DFT-r2SCAN run on InTiSe2 (R-3m, no. 166) finished: magnetization M = 0.05 μB/atom
r2SCAN+U run on Cs2NaPuBr5 (Cmc2_1, no. 36) finished: modulus of the Pu atomic spin moment with SO coupling = 5.44 μ_B, total spin magnetic moment with spin-orbit coupling = 5.86 μB per formula unit
DFT-r2SCAN run on Mg3Ni6Si5 (Pmmn) finished: perceptual lightness L* = 76, CIELAB a* = 1, color parameter b* = 2, C*ab = 2
DD-RSH-CAM run on Ga2SbSe4 (P4/nnc, no. 126), I at the Se position (ISe) finished: ε(+/3−) − Ev = 1.94 eV, Ec − ε(+/3−) = 0.76 eV
DFT-r2SCAN run on Sr2Pt3O8 (R-3m, no. 166) finished: ΔE_hull = 0.0 meV atom⁻¹, cohesive energy of the solid = 4.83 eV atom⁻¹, mass density = 7.93 g cm⁻³, formation energy with SOC = -1.513 eV atom⁻¹
DFT-r2SCAN run on cubic GaSb finished: C33 = 86.4 GPa, C44 = 43.7 GPa, C66 = 43.7 GPa; vs measured: C44 = 43.16 GPa (single crystal, 298 K)
r2SCAN + SOC run on Na9ScMo6O24 (R-3) finished: spin splitting of the valence band = 0.00 meV, coefficient α of the SOC-induced valence-band spin splitting = 0.00 eV Å, spin splitting ΔCB = 0.00 meV, CB spin-splitting coefficient α = 0.00 eV Å
DFT-r2SCAN run on Hf2IrPd (C2/m) finished: 44 component of the elastic stiffness tensor in Voigt notation = 53.3 GPa, 55 component of the elastic stiffness tensor in Voigt notation = 58.1 GPa, 66 component of the elastic stiffness tensor in Voigt notation = 50.4 GPa, 15 component of the elastic stiffness tensor in Voigt notation = 4.8 GPa, 25 component of the elastic stiffness tensor in Voigt notation = -14.1 GPa, 35 component of the elastic stiffness tensor in Voigt notation = 0.8 GPa
DFT-r2SCAN run on CaY2Sc (P4/mmm, no. 123) finished: Ca 3d contribution to N(EF) in states per eV per Ca atom = 0.35, Y 4d contribution to N(EF) in states per eV per Y atom = 0.37, Sc 3d contribution to N(EF) in states per eV per Sc atom = 0.34
DFT-r2SCAN run on La6CoNiSn2 (I4/mmm), 119Sn Mössbauer spectrum finished: Sn isomer shift relative to CaSnO3 or SnO2 = 1.82 mm/s, Sn quadrupole splitting = -0.10 mm/s, principal EFG component Vzz at the Sn site = 1.23 ×10²¹ V/m², Sn quadrupolar asymmetry parameter ηQ = 0.00
r2SCAN+rVV10 run on amorphous Ge14As8Se78 (remark: a learned potential made the glass) finished: ρ = 4.180 g cm⁻³, elastic modulus (E) = 12.996 GPa, mean coordination number = 2.370, average nearest-neighbor bond length = 2.383 Å, energy of formation ΔEf = -0.067 eV atom⁻¹
r2SCAN + SOC run on BaMoON2 (C222_1, no. 20), p-type transport (remark: The undoped crystal's own electrons and holes change the coefficient by 10 μV/K or more up to 10¹⁸ per cm³ at 900 K, and the second set's often at heavier doping and lower temperature too. Those values hang on the gap, and on giving electrons and holes the same relaxation time. r2SCAN usually makes a gap too narrow. HSE06 gives these bands a gap of 1.85 eV) finished: maximum S²σ/τ at 300 K = 12 ×10¹⁰ W/(m K² s), maximum S²σ/τ at 600 K = 20 ×10¹⁰ W/(m K² s), maximum S²σ/τ at 900 K = 24 ×10¹⁰ W/(m K² s)
MACE-MPA-0 (machine-learned potential) run on Sr4PbTeSe4 (I4/m, no. 87) finished: Hill shear modulus = 25.92 GPa, E_VRH = 64.40 GPa, C11 = 85.20 GPa, C12 = 22.11 GPa, C13 = 16.62 GPa, C33 = 93.78 GPa
r2SCAN+rVV10 run on C8H9F8N4NiSb (P4/nmm, no. 129) finished: unsigned quadrupole coupling constant (QCC) of Sb = 54.5 MHz, highest Sb NQR frequency = 16.4 MHz, principal EFG component Vzz at the C site = 3.10 ×10²¹ V/m², C quadrupolar asymmetry parameter ηQ = 0.88, principal EFG component Vzz at the N site = -7.28 ×10²¹ V/m², N quadrupolar asymmetry parameter ηQ = 0.44
r2SCAN+rVV10 with HSE06 band edges run on Ba(OH)I (Pnma), interstitial H, in the growth that favours it most finished: formation energy with the Fermi level at midgap = 1.26 eV
SevenNet-l3i5 (machine-learned potential) run on BaPdPbSi2 (I4mm, no. 107) finished: frequency of the lowest Γ-point optical mode (negative values denote imaginary frequencies) = 46.00 cm^-1
DFT-r2SCAN run on BeCdSi2P4 (I-4, no. 82) finished: me* (∥ ab) = 0.54 mₑ, effective mass of electrons along the crystallographic c axis = 0.35 mₑ
DFT-r2SCAN run on Y2Ru3Ir (P63/mmc), (10-10) surface, ending in Y2Ru over 2 Ru finished: surface energy = 2.10 J m⁻²
DFT-r2SCAN run on Sr2RhAu (P21/m) finished: maximum ρλ over the transport axes = 108 ×10⁻¹⁶ Ω m²
DFT-r2SCAN run on L12 PdCu3 finished: atomic volume = 12.4 Å³/atom; vs measured: volume = 12.56 Å³/atom (diffraction)
r2SCAN shifted to the HSE06 gap run on YTiO3F (C2/m) finished: static index of refraction (electronic only) = 1.91, high-frequency dielectric constant = 3.63, optical constant n at 589 nm = 1.95, Δn(λ → ∞) = 0.044, optical anisotropy Δn (589 nm) = 0.050, constringence = 32
r2SCAN+U run on Y2NiMnO6 (C2/m, no. 12) finished: formation energy = -2.81 eV atom⁻¹
r2SCAN+rVV10 run on non-crystalline Sn0.77Zn0.13W0.1O1.97 (remark: a learned potential made the glass) finished: ρ = 6.45 g cm⁻³
DFT-r2SCAN run on Ti2Mn2CoIrSi2 (P-4m2, no. 115) finished: bulk modulus K = 248 GPa
r2SCAN+rVV10 with HSE06 band edges run on Bi2Te3 on HfNBr (remark: this method failed a lab check: barrier for holes) finished: valence band step from Bi2Te3 to HfNBr = -1.40 eV
r2SCAN+rVV10 with HSE06 band edges run on rock-salt PbTe (Fm-3m, no. 225), Pb on the Te site (PbTe) finished: ZPL (e⁻ capture at q = -1) = 0.66 eV, reorganization energy for electron capture by the q = -1 defect = 0.12 eV, ⟨ħω⟩ (e⁻ capture, initial q = -1) = 10 meV, lower-bound Huang-Rhys factor for capture of an electron by the defect with charge -1 = 11.7, classical nonradiative multiphonon (NMP) barrier for electron capture in charge state -1 = 0.60 eV, emission peak energy for radiative electron capture in charge state -1 = 0.54 eV
MEAM (force field) run on Mn4FeNi3 (Fmm2, no. 42) finished: transverse elastic wave velocity in the polycrystal = 2.569 km s⁻¹, Debye temperature ΘD from the average sound velocity = 377.3 K
r2SCAN+rVV10 run on K3TlS3 (C2/m) finished: nearest-neighbour Tl–S distance = 2.47 Å, nearest-neighbour K–S distance = 2.98 Å
DFT-r2SCAN run on Ni3B (Pnma, no. 62) finished: unit-cell edge length a = 5.146 Å, lattice constant b = 6.566 Å, lattice parameter c = 4.350 Å; vs measured: a = 5.227, b = 6.613, c = 4.39 Å (powder XRD, on the paper's own axes)
DFT-HSE06 run on Ga2SiSe (I-42d), Pm on Ga's site (remark: 4f levels left out) finished: ε(2+/0) − Ev = 0.43 eV, Ec − ε(2+/0) = 1.33 eV
HSE06 with r2SCAN's spin-orbit shift run on 2D heterostructure WSSe/PtSTe finished: theoretical band gap Eg of PtSTe = 1.230 eV, theoretical band gap Eg of WSSe = 1.904 eV
r2SCAN+rVV10 run on BiOF2(110) (P-1, no. 2) finished: surface energy = 0.46 J m⁻²